PBEsol run on T2-MgAl2C2 (P-3m1, no. 164), +1.6% biaxial strain in the (11-20) plane, other dimensions held (remark: doubtful) finished: hole effective mass mh* harmonically averaged over directions = 0.620 m0
GFN1-xTB (tight binding) run on Cu4Br3Cl (P-43m) finished: hole effective mass mh* harmonically averaged over directions = 2.126 m0, Voigt–Reuss–Hill shear modulus = 11.75 GPa, VRH Young's modulus = 32.81 GPa, maximum zone-centre vibrational frequency of the computational cell = 236.2 cm-1, energy of mixing ΔE_mix (reference states: CuBr and CuCl, both in space group F-43m) = -2.856 meV atom⁻¹, νH = 0.397
PBE run on rocksalt NaBr, at 6 GPa finished: hole effective mass mh* harmonically averaged over directions = 0.853 m0, Voigt–Reuss–Hill shear modulus = 18.21 GPa, VRH Young's modulus = 48.09 GPa, C11 = 96.41 GPa, C12 = 18.84 GPa; vs expt.: NaBr (Fm-3m) at ambient pressure: C12 10.01 GPa (300 K); NaBr (NaCl structure, Fm-3m) at ambient pressure: Young's modulus 29.26 GPa (polycrystal, 298 K, Voigt-Reuss-Hill average of single-crystal constants, from single-crystal elastic constants); NaBr (rock salt, Fm-3m) at ambient pressure: shear modulus 11.91 GPa (298 K, Hill average of single-crystal elastic constants, ultrasonic pulse); NaBr (rock-salt, Fm-3m) at ambient pressure: C11 38.7 GPa (single crystal, 293 K)
PBEsol run on hafnium titanium oxide (HfTi3O8) (P2, no. 3), +3% biaxial strain in the (001) plane, other dimensions held finished: hole effective mass mh* harmonically averaged over directions = 1.554 m0, total energy per atom referenced to zero strain = 25.31 meV atom⁻¹, mean biaxial stress (tension positive) = 12.29 GPa